DFT results

Formula; Symmetry; System; Method; Calculated band gap [eV]; experiment
RbCaIBr₂; P4mm; -; HSE06; 5.1; -
MoCo3; I4/mmm; on the lattice of MoPt3; GGA-PBEsol; 0.0; -
K₃Ca₂NpSe₆; C2/m; -; HSE06; 1.4; -
Rb₂UIBr₅; Cm; -; HSE06; 3.0; -
Sc3HfN4; Cmmm; -; r²SCAN; 0.0; -
Ge3SbAs2; C2/m; -; r²SCAN+rVV10; 0.3; -
BaNiRh₂; R3m; -; HSE06; 0.0; -
Zn₃TiO₅; Pmn2₁; -; r²SCAN; 2.2; -
TaGeH; P6̄m2; -; HSE06; 0.0; -
ScAsO₃; R3m; -; HSE06; 5.7; -
Mo₄O₁₁; Pc; -; r²SCAN+U; 0.5; -
Ba₂MgIn₃; Cm; under biaxial strain of -1.5% in the (001) plane; HISS; 0.0; -
Sr4AuZn3; P4/mmm; -; r²SCAN; 0.0; -
Ca₄PdZn₃; Pmm2; -; r²SCAN; 0.0; -
Cs2TeF6; P63mc; -; HSE06; 5.7; -
AlIn₂Sb₃; Imm2; [100] axis strained uniaxially by +2%; HSE06; 0.0; -
HfSnSe4; -; sheet; HSE06; 0.4; -
Zr₄RhPd; P4/mmm; -; r²SCAN; 0.0; -
Rb₃As₄OBr₂Cl₄F₇; P1; -; HSE06; 5.0; -
CuClF; Pmmn; -; HSE06; 3.3; -
Y₆Ge₂Se₃S; C2/m; -; HSE06; 0.0; -
CsTlInH; Imm2; -; HSE06; 0.0; -
ordered Mg₀.₄Cd₀.₆Te; I4̄m2; -; GGA-PBEsol; 1.3; Mg0.4Cd0.6Te (alloy, F-43m): band gap 2.35 eV (film, 5 K)
GeNb₂O₆; R3m; -; r²SCAN; 2.2; -